Formula  Space group  Case  Theory  Remark  Result  measured
indium gallium aluminum phosphide (InGa$_4$Al$_2$P$_7$)  R3m  -  r²SCAN  -  lattice constant a 3.902 Å; lattice constant c 67.09 Å; density 3.743 g/cm³; mean distance to the nearest neighbour 2.371 Å  -
zircon LuVO$_4$  -  lutetium-site magnesium  DD-RSH-CAM  further charges may be stable  transition level above valence band (0/-1) 1.82 eV; transition level below conduction band (0/-1) 4.17 eV  -
lithium zinc iron fluoride (LiZnFeF$_6$)  P321  -  r2SCAN+U  -  volume 10.7 Å³/atom  -
chromium nickel arsenide (CrNiAs)  Pnma  -  r²SCAN  -  magnetisation 0.89 T; spin polarisation at Fermi level 46 %  CrNiAs (P-62m): net moment 0.37 μB/atom (at 4.2 K, from magnetisation, by an Arrott plot, on a polycrystal)
pyrochlore Dy$_2$Ru$_2$O$_7$  -  -  r²SCAN  -  electron density of states mass 1.2 m_e; effective density of conduction states at 300 K 3.2e+19 per cm³; distance to the next conduction band of its spin 0.26 eV; hole mass 2.1 m_e; hole density of states mass 1.9 m_e; effective density of valence states at 300 K 6.8e+19 per cm³  -
(110) AgCO$_3$ surface  Cmcm  -  r²SCAN  -  surface ionization energy 6.70 eV  -
AuAlS2  P42/m  -  GGA-PBEsol  doubtful: it relaxed to a cell whose proportions differ from the given one's by over 8%  hole mass (harmonic mean over directions) 0.734 m_e; shear modulus (Hill average) 7.87 GPa; Young's modulus (Hill average) 19.58 GPa; elastic constant C11 15.45 GPa; elastic constant C12 3.49 GPa  -
Au5Al  P4/mmm  +1.6% biaxial strain in the (001) plane  SevenNet-l3i5 (machine-learned potential)  -  energy relative to the unstrained cell 2.163 meV/atom; mean in-plane stress, positive in tension 1.282 GPa  -
Y-Sc-In compound Y$_6$ScIn$_3$  P2$_1$/m  -  r²SCAN  -  net magnetic moment 0.00 μB/atom  -
magnesium cadmium sulfide (MgCd$_3$S$_4$)  P-43m  (001) biaxial strain, ε = -2.4%  PET-OMat-S (machine-learned potential)  -  lowest optical phonon at the zone centre (negative if imaginary) 51.09 cm⁻¹  -
chromium ruthenium silicide (CrRu$_3$Si$_2$)  P4/mmm  -  r²SCAN  -  interband ε2 (0.5 eV) 36; interband ε2 (0.75 eV) 19; interband ε2 (1 eV) 17; interband ε2 (1.25 eV) 18; interband ε2 (1.5 eV) 19; interband ε2 (2 eV) 27  -
Mn$_4$Fe$_2$GeSi  P-4m2  pressurized to 16 GPa  PBEsol+DMFT  -  calculated band gap 0.00 eV  -
Pu-Pt-Ag compound PuPt$_4$Ag  F-43m  -  r²SCAN  -  mean Bader charge (Pu) 1.66 e; mean Bader charge (Pt) -0.45 e; mean Bader charge (Ag) 0.14 e  -
I4/mmm Na3PaF8(110) on Cc Cu2SnS3(010)  -  -  r2SCAN+rVV10  -  work of separation 0.49 J/m²; shortest distance across 2.03 Å; interface dipole -0.91 eV  -
CdBe7S5Se3  P3m1  +0.5% biaxial strain in the (0001) plane  r²SCAN  -  lattice constant a 3.608 Å; lattice constant c 23.82 Å; density 3.541 g/cm³; mean distance to the nearest neighbour 2.164 Å; shortest distance from Be to its first shell of neighbours 2.084 Å; longest distance from Be to its first shell of neighbours 2.227 Å  -
CrCoPt2  P4/mmm  -  r²SCAN  -  density 14.80 g/cm³; mean distance to the nearest neighbour 2.683 Å  -
magnesium cadmium tin phosphide (MgCdSn$_2$P$_4$)  I-4  -  r2SCAN+rVV10 and r2SCAN  signs depend on the cell's orientation  piezoelectric strain coefficient (d14) 3.1 pC/N; piezoelectric strain coefficient (d15) 0.5 pC/N; piezoelectric strain coefficient (d31) 0.7 pC/N; piezoelectric strain coefficient (d36) 2.7 pC/N  -
La-Y-Ir-Ga compound LaYIr$_2$Ga$_4$  Amm2  -  r²SCAN  -  mean Bader charge (La) 1.47 e; mean Bader charge (Y) 1.73 e; mean Bader charge (Ir) -1.66 e; mean Bader charge (Ga) 0.03 e  -
FeAlO(PO4)  P21/c  -  HSE  -  calculated least direct gap 3.96 eV  -
cesium terbium zinc selenide (CsTbZnSe$_3$)  Cmcm  -  r2SCAN+rVV10  -  distance to the next valence band 0.05 eV  -
beryllium rhenium oxide (BeRe$_2$O$_8$)  P-3m1  -  HSE  or more  hole mass in HSE06, in the heaviest direction 50 mₑ  -
amorphous Si28Te72  -  -  r2SCAN+rVV10  a learned potential made the glass; this method failed its lab check; its conductivities tend to be low  Allen-Feldman thermal conductivity (100 K) 0.0986 W/(m K); Allen-Feldman thermal conductivity (150 K) 0.104 W/(m K); Allen-Feldman thermal conductivity (200 K) 0.107 W/(m K); Allen-Feldman thermal conductivity (250 K) 0.108 W/(m K); Allen-Feldman thermal conductivity (400 K) 0.110 W/(m K); Allen-Feldman thermal conductivity (500 K) 0.111 W/(m K)  -
CsCdThPSe$_2$  Cmcm  elements: metals  r2SCAN+rVV10  -  energy of the cheapest swap of two unlike atoms 3.02 eV  -
K2PdF3Cl  Amm2  -  PET-MAD-S 1.6 (machine-learned potential)  -  shear modulus (Hill average) 10.58 GPa; Young's modulus (Hill average) 27.62 GPa; Poisson's ratio (Hill average) 0.305; longitudinal speed of sound in a polycrystal 3.367 km/s; transverse speed of sound in a polycrystal 1.782 km/s; elastic Debye temperature 219.5 K  -
Zn$_2$SiO$_5$  Imm2  holes in the valence band  HSE06 with spin–orbit coupling  The holes are so heavy that they may hop rather than move in bands, which the calculation assumes  Seebeck coefficient at 900 K (doping 1e+18 per cm³) 794 μV/K; Seebeck coefficient at 900 K (doping 1e+19 per cm³) 596 μV/K; Seebeck coefficient at 900 K (doping 1e+20 per cm³) 396 μV/K; Seebeck coefficient at 900 K (doping 1e+21 per cm³) 190 μV/K  -
Fe$_4$GeO$_8$  C2/m  -  r2SCAN+U  -  calculated band gap 2.56 eV  -
CoSb$_2$O$_6$  P321  -  r2SCAN+U  -  other spins edge below the valence band top 0.06 eV; other spins edge above the conduction band bottom 0.02 eV  -
GeSi  P-6m2  -  r²SCAN  -  energy above hull 24 meV/atom; cohesive energy 4.25 eV/atom; density 3.92 g/cm³  -
monoclinic LaVO$_4$  -  holes in the valence band  r2SCAN with spin–orbit coupling  -  Seebeck coefficient at 900 K (doping 1e+18 per cm³) 810 μV/K; Seebeck coefficient at 900 K (doping 1e+19 per cm³) 612 μV/K; Seebeck coefficient at 900 K (doping 1e+20 per cm³) 414 μV/K; Seebeck coefficient at 900 K (doping 1e+21 per cm³) 219 μV/K  -
(001) CsAgCO$_3$ surface  Ibca  -  r²SCAN  -  surface ionization energy 3.96 eV  -
Ca-Pt-In-Sn compound CaPt$_2$InSn  P2$_1$/m  -  r²SCAN  -  plasma frequency 4.41 eV; rms Fermi velocity 6.23 ×10⁵ m/s; resistivity times mean free path 16.7 ×10⁻¹⁶ Ω m²; lowest plasma frequency 3.60 eV; highest plasma frequency 5.22 eV; resistivity times mean free path along best axis 12.1 ×10⁻¹⁶ Ω m²  -
hexagonal delafossite CuScO$_2$  -  -  r²SCAN  -  strongest infrared line 355 cm-1; strongest infrared line's intensity 2089 km/mol; total infrared intensity 3016 km/mol; highest polar longitudinal frequency 747 cm-1  -